DFT results

Task: estimate the r2SCAN meta-GGA result for PbTh3C2 [No. 194].
Answer: atomic volume 23.7 Å3/atom

Q: What does r2SCAN meta-GGA give for Zn2Sr2O2TeS [No. 156] (at 300 kelvin)?
A: The wavenumber below which vibrational modes carry 50% of the heat current is 50 cm-1 and the wavenumber below which vibrational modes carry 90% of the heat current is 134 cm-1.

Q: What does r²SCAN+rVV10 give for the (001) surface of Ca2SbF [Cmce] (ending in Sb over Ca)?
A: The out-of-plane displacement of outer antimony atoms (positive away from the slab centre) is -0.03 Å.

Task: estimate the r²SCAN shifted to the HSE06 gap result for TaNaS2 [No. 194].
Answer: calculated absorption onset energy minus bandgap 0.88 eV, absorption threshold for vertical transitions at α = 10 μm⁻¹ 2.04 eV and η_max of an ideal 0.5 μm thick solar cell (direct transitions only) 10.7 %

Q: What does r2SCAN meta-GGA give for Tb2Ru2O7 (terbium ruthenate) [No. 227]?
A: The θCW without 4f moments is -461 K.

Q: What does HSE06 hybrid DFT give for the Se_Br defect in InKBr3 [No. 147] (6g site at (0.09, 0.39, 0.12))?
A: The (3+/2+) CTL above the VBM is 0.41 eV, the (3+/2+) CTL below the CBM is 2.91 eV, the (2+/+) CTL above the VBM is 0.53 eV, the (2+/+) CTL below the CBM is 2.79 eV, the (+/-) CTL above the VBM is 1.64 eV and the (+/-) CTL below the CBM is 1.68 eV.

Task: estimate the GGA-PBEsol result for Al5Ga2As4Sb3 [No. 160].
Answer: isotropic shear modulus μ (Hill approximation) 33.63 GPa, VRH Young's modulus 85.33 GPa, c11 110.7 GPa, c12 40.01 GPa, c13 32.40 GPa and c33 122.5 GPa

Q: What does r²SCAN + spin-orbit coupling give for K2PtTe2 [Immm] (remark: The undoped crystal's own electrons and holes change the coefficient by 10 μV/K or more up to 10¹⁹ per cm³ at 900 K, and the second set's often at heavier doping and lower temperature too. Those values, of which some even have their sign reversed, hang on the gap, and on giving electrons and holes the same relaxation time. r2SCAN usually makes a gap too narrow. HSE06 gives these bands a gap of 1.39 eV)?
A: The S_undoped(600 K) with DOS scattering is -800 μV/K and the S_undoped(900 K) with DOS scattering is -580 μV/K.

Experiment gives C2H4N4O2S2 (P21/c) a volume of 11.74 Å³/atom (293 K, diffraction).
Q: What does r²SCAN+rVV10 give for C2H4N4O2S2 [No. 14]?
A: The atomic volume is 11.2 Å3/atom.

Task: estimate the r2SCAN meta-GGA result for Pt12Rh3Mo [No. 123].
Answer: magnetic moment at the Mo site -0.56 μB

Q: What does r²SCAN+rVV10 give for a-SiO2–Li2O (80.2 mol% SiO2, 19.8 mol% Li2O) (remark: a learned potential made the glass)?
A: The harmonic lattice specific heat CV at 500 K is 1.11 J/g·K and the harmonic lattice specific heat CV at 600 K is 1.18 J/g·K.

Task: estimate the GGA-PBEsol result for Ni3Pt2Mn [No. 47] (at 12 GPa).
Answer: unit-cell edge length a 2.631 Å, b-axis lattice constant 3.429 Å, cell length c 7.791 Å, theoretical density 14.68 g/cm3, average nearest-neighbor distance 2.479 Å and min. Ni–1NN distance 2.391 Å